First-principles data

Measurements on unstrained SiC (F-43m) find a volume of 10.35 Å³/atom (diffraction).
Q: What does revPBE+D3 give for 3C-SiC (space group F-43m) (+3% isotropic strain within the (110) plane)?
A: The volume per atom is 11 Å³/atom.

Task: estimate the HSE06 result for orthorhombic Tl2BiIBr4 (space group Pnma).
Answer: calculated Eg^dir 2.65 eV

Task: estimate the PBEsol result for cubic PtBi2 (space group Pa-3) (using the PtSb2 cell parameters).
Answer: mean distance to the closest neighbouring atom 2.668 Å and average of the 4 shortest interatomic distances from the Bi site 2.730 Å

Q: What does r2SCAN give for HoZnBiO (space group P4/nmm)?
A: The formation enthalpy is -1.7 eV atom⁻¹.

Q: What does PBE give for hexagonal Lu (space group P6_3/mmc) (ε_biax = +3% in the (0001) plane, all other strains zero) (remark: without LO-TO splitting)?
A: The highest optical phonon frequency at Γ is 114 cm-1.

Experiment gives ZnS (F-43m) a band gap of 3.8 eV (sphalerite, p-type).
Task: estimate the r²SCANh result for zinc-blende ZnS.
Answer: calculated band gap 3.4 eV

Q: What does r2SCAN give for orthorhombic Gd3Co7Ir2B6 (space group Cmmm)?
A: The magnetic moment per atom is 1.1 μB per atom.

Q: What does PBEsol give for rhombohedral InAlNSb (space group R3m)?
A: The calculated band gap is 0.0 eV.